Computed values

At the r2SCAN+rVV10 level, the Fe(Zn) defect in rock-salt zinc(II) oxide (Fm-3m, #225) (1 out of 16) (remark: doubtful: the run may have ended in a false, metastable or unconverged electronic or spin state) shows a substitution energy of 1.18 eV.
According to HSE06+D3, Ba2CoWO6 (Fm-3m, #225) has a computed band gap of 3.30 eV. Measurements on it find a band gap of 2.46 eV (powder, diffuse reflectance).
At the r2SCAN with spin–orbit coupling level, Rb2Ca3Br8 (C2/m) shows a VB spin splitting of 0.00 meV, a valence-band linear Rashba/Dresselhaus spin-splitting coefficient of 0.00 eV Å, a spin splitting of the conduction band of 0.00 meV and a CB spin-splitting coefficient α of 0.00 eV Å.
According to r2SCAN shifted to the HSE06 gap, RbKF6 (C2/m) has an electronic part of the relative permittivity (ε_el) of 4.76, an E_onset (direct absorption, α = 1/μm) of 2.77 eV, a computed onset–gap separation (E_onset − E_gap) of 0.00 eV, an E_onset (direct absorption, α = 10/μm) of 2.77 eV, a direct optical absorption coefficient α at λ = 589 nm of 0.00 per μm and a theoretical maximum power conversion efficiency of a 0.5 μm thick solar cell from direct absorption of 7.6 %.
According to HSE06, RbTbSeS (R3m, #160) (remark: 4f levels left out) has a computed band gap of 2.82 eV.
At the r2SCAN+rVV10 with HSE06 band edges level, I4/mmm BaO2(001) on R-3m KSmS2(10-14) (remark: 4f levels left out) shows a valence band offset (BaO2 relative to KSmS2) of -0.78 eV and a conduction band offset (BaO2 relative to KSmS2) of -0.02 eV.
At the r2SCAN level, CaPb3 (Pm-3m) shows an absorptive part of the interband relative permittivity at 0.5 eV of 150, an absorptive part of the interband relative permittivity at 0.75 eV of 127, an absorptive part of the interband relative permittivity at 1 eV of 104, an absorptive part of the interband relative permittivity at 1.25 eV of 51, an absorptive part of the interband relative permittivity at 1.5 eV of 37 and an absorptive part of the interband relative permittivity at 2 eV of 13.
According to r2SCAN+rVV10, an As (01-12) contact to monolayer ZrS2 has an unrelaxed work of adhesion of 0.350 J m⁻², an out-of-plane spacing between the 2D layer and the electrode of 3.25 angstrom and a work function Φ of the contact of 4.65 eV.